First-principles data

When TbCu4Al8 [I4/mmm] is calculated with r²SCAN, the volume is 15.0 Å³/atom.
We ran GGA-PBEsol on Tl2BaSn2Te4 [C2/m] (-3% [010] uniaxial strain) and found that its volume is 34.1 Å³/atom.
We ran GGA-PBEsol on RuP [Cmcm] and found that its volume is 14.8 Å³/atom.
We ran r2SCAN+D3(BJ)-ATM on CdIn4P4Se [R3m] and found that its volume is 26.0 Å³/atom.
When CdEr3N [Pm-3m] is calculated with r²SCAN, the volume is 21.7 Å³/atom.
When BaCuZnSn2 [I-4m2] is calculated with r²SCAN, the volume is 24.8 Å³/atom.
We ran r2SCAN+D3(BJ) on SbSeBr [P63mc] and found that its volume is 29.8 Å³/atom.
We ran r²SCAN on Sr2Zn2P3 [C2/m] and found that its volume is 22.0 Å³/atom.
We ran r²SCAN on BaLaCuO2(BO3) [P4bm] and found that its volume is 13.0 Å³/atom. Measurements on BaLaCuO2(BO3) (P4bm) find a volume of 12.96 Å³/atom (diffraction).
When Sc2InAl3N6 [Pm] is calculated with GGA-PBEsol, the volume is 10.0 Å³/atom.
When HfNi3 [P6_3/mmc] is calculated with r²SCAN, the volume is 12.6 Å³/atom.
We ran r²SCAN on NiAs-type NiBi [P63/mmc] and found that its volume is 19.2 Å³/atom.